DFT results

Sr2Mg3Ga (space group R-3m) by r2SCAN meta-GGA => absorptive part of the interband relative permittivity at 0.5 eV 92, absorptive part of the interband relative permittivity at 0.75 eV 54, absorptive part of the interband relative permittivity at 1 eV 32, absorptive part of the interband relative permittivity at 1.25 eV 18, absorptive part of the interband relative permittivity at 1.5 eV 17, absorptive part of the interband relative permittivity at 2 eV 11
ordered Ga0.5Al0.5Bi (space group R3m) by r2SCAN+rVV10 => root-mean-square displacement of gallium along the c axis at 298 K 0.130 Å, r.m.s. amplitude of thermal vibration of Ga transverse to the c-axis at T = 298 K 0.129 Å, root-mean-square displacement of aluminum along the c axis at 298 K 0.123 Å, r.m.s. amplitude of thermal vibration of Al transverse to the c-axis at T = 298 K 0.124 Å, root-mean-square displacement of bismuth along the c axis at 298 K 0.117 Å, r.m.s. amplitude of thermal vibration of Bi transverse to the c-axis at T = 298 K 0.117 Å
Ba2Pt4SnBi3 (space group P-4m2) by r2SCAN+rVV10 => volume-normalised absorption cross-section of a small spherical particle in water over 400–700 nm 22 μm²/μm³, volume-normalised absorption cross-section of a small spherical particle in water over 700–1350 nm 7.3 μm²/μm³
Ta2Pb2CS2 (space group R-3m) by vdW-DF3-opt2 => E_f -0.71 eV/atom
MoTeSe (space group P-6m2) by r2SCAN+rVV10 => elastic stiffness constant C11 157 GPa, elastic stiffness constant C12 37.6 GPa, elastic stiffness constant C13 11.6 GPa, elastic stiffness constant C33 46.6 GPa, elastic stiffness constant C44 16.8 GPa
LiCl·2H2O (space group P21/c) by r2SCAN+rVV10 => modulus of the chlorine nuclear quadrupole coupling e²Qq/h 2.92 MHz, highest nuclear quadrupole resonance frequency of chlorine 1.47 MHz
Ag3IO6 (space group C2/m), (201) surface by r2SCAN meta-GGA => work function Φ 5.94 eV
La3MgZn4 (space group R-3m) by r2SCAN meta-GGA => La 5d orbital occupancy per atom 3.0, occupied La 5d band centre relative to E_F -1.71 eV, La 4f orbital occupancy per atom 0.2, occupied La 4f band centre relative to E_F -1.04 eV, Zn 3d orbital occupancy per atom 9.9, occupied Zn 3d band centre relative to E_F -7.28 eV
MgGaAlSe4 (space group I-4) by r2SCAN+rVV10 and r2SCAN => dimensionless Fröhlich coupling strength for electrons 0.582, binding energy of the electron polaron 21 meV, effective mass of the electron polaron 0.27 mₑ, average ħω_LO 36 meV
CdBeS2 (space group Pmc21) by r2SCAN meta-GGA => energy above the hull (EAH) 63 meV/atom, cohesion energy 3.65 eV/atom, ρ_calc 4.00 g cm⁻³
Sc4Zn3Ga (space group R-3m) by r2SCAN meta-GGA => elastic stiffness constant C11 171 GPa, elastic stiffness constant C12 48.5 GPa, elastic stiffness constant C13 31.5 GPa, elastic stiffness constant C33 187 GPa, elastic stiffness constant C44 44.8 GPa, elastic stiffness constant C14 -24.0 GPa
scheelite-type YVO4 by r2SCAN meta-GGA => modulus of rigidity 64.4 GPa, E 170 GPa, lateral contraction ratio ν 0.32, ρ_calc 4.78 g cm⁻³, bulk modulus (K) 155 GPa, universal elastic anisotropy (A_U) 0.38 [experiment: bulk modulus = 138 GPa (powder, high-pressure XRD); YVO4 (I41/amd): Young's modulus = 133 GPa, Poisson's ratio = 0.33 (single crystal, Nd-doped), density = 4.22 g/cm³ (298 K)]
CsMnSb (space group P4/nmm) by DFT-LDA => computed direct gap E_g,dir 0.494 eV
Ba2Nb2O7 (space group Cmcm) by r2SCAN meta-GGA => ρ_calc 5.89 g cm⁻³, ΔE vs. competing phases 13 meV/atom, cohesion energy 6.52 eV/atom
Rb2PbThSe4 (space group P2/m), at 300 K by r2SCAN+rVV10 => phonon thermal conductivity 1.4 W/(m K), lattice thermal conductivity without isotope scattering 1.4 W/(m K), lattice thermal conductivity of a polycrystal with 100 nm grains 1.1 W/(m K), lattice thermal diffusivity α_L 1.1 mm²/s, isochoric volumetric heat capacity 1.23 MJ/(m³ K), heat-capacity-weighted anharmonic phonon linewidth as a percentage of frequency 2.8
MgPd6Ga5 (space group Cmmm) by r2SCAN meta-GGA => absorptive part of the interband relative permittivity at 0.5 eV 70, absorptive part of the interband relative permittivity at 0.75 eV 21, absorptive part of the interband relative permittivity at 1 eV 8.7, absorptive part of the interband relative permittivity at 1.25 eV 5.6, absorptive part of the interband relative permittivity at 1.5 eV 4.8, absorptive part of the interband relative permittivity at 2 eV 4.4
Ir2HfAl (space group P4/mmm) by r2SCAN meta-GGA => worst-axis ρ_0λ 86.7 ×10⁻¹⁶ Ω m²
NiP4O11 (space group P21/c), neutral Ni vacancy, Ni-rich by r2SCAN+U => formation enthalpy 8.23 eV
zinc-blende MgSe (space group F-43m), +3% biaxial strain in the (001) plane by r2SCAN meta-GGA => median optical transition energy E_med 6.775 eV, E_strain 6.335 meV/atom, average in-plane normal stress (+ tensile, − compressive) 1.250 GPa
Y7Ga2Te2 (space group Imm2) by r2SCAN meta-GGA => average Y Bader charge 1.23 e, average Ga Bader charge -2.59 e, average Te Bader charge -1.73 e
antiperovskite Sc3InN (space group Pm-3m), N migration by the interstitial mechanism, path: the easiest by r2SCAN on a learned potential's paths => migration barrier E_m 2.09 eV
Cr6AlP (space group Pm-3), substitutional Se on the P site, 1 in 4 by optB88-vdW+U => electronic DOS in a window of about ±0.4 eV centered on the Fermi energy 0.700 states/eV per atom
Ge2Ga2Te5 (space group P-3m1), +0.5% biaxial strain in the (0001) plane by rev-vdW-DF2 => electronic DOS in a window of about ±0.2 eV centered on the Fermi energy 0.371 states/eV per atom, average in-plane normal stress (+ tensile, − compressive) 0.376 GPa
LiGdCr2O8 (space group I-4m2) by r2SCAN meta-GGA => average Li Bader charge 0.94 e, average Gd Bader charge 2.26 e, average Cr Bader charge 2.20 e, average O Bader charge -0.95 e
ordered Hg0.25Zn0.75Se0.125S0.875 (space group Pm), far pair by Stillinger-Weber (force field) => energy of the pair relative to the two isolated defects -0.012 eV
Tl3Bi2CrS6 (space group C2/m) by r2SCAN+rVV10 => energy above the hull (EAH) 35 meV/atom, cohesion energy 3.45 eV/atom, ρ_calc 7.19 g cm⁻³, formation energy E_f calculated with spin–orbit coupling (SOC) -0.498 eV/atom
ordered ZnTe0.5S0.5 (space group Cm), substitutional N on the S site, site 2a at 0.18 0 0.05 by HSE06 hybrid DFT => ε(-1/0) − E_v 0.05 eV, E_c − ε(-1/0) 2.06 eV
HfZr5Rh6 (space group C2/m) by r2SCAN meta-GGA => EFG tensor eigenvalue V_zz for Hf -6.66 ×10²¹ V/m², asymmetry parameter η of the Hf EFG tensor 0.41, modulus of the hafnium nuclear quadrupole coupling e²Qq/h 543 MHz, highest nuclear quadrupole resonance frequency of hafnium 114 MHz
Pd2AgGa8 (space group C2/m) by r2SCAN meta-GGA => hyperbolic spectral bandwidth Δ(ħω) 0.00 eV, average interband dielectric loss factor ε″ over the 800–2500 nm band 65
Ge3Si3C4 (space group R3m) by HSE06 hybrid DFT => computed E_gap 0.00 eV
Ba3Co2Sn7 (space group Cmmm) by r2SCAN meta-GGA => density of states at the Fermi level with spin-orbit coupling 0.60 per eV per atom
K2CaCr2O8·2H2O (space group P-1) by r2SCAN meta-GGA => computed smallest direct gap 3.34 eV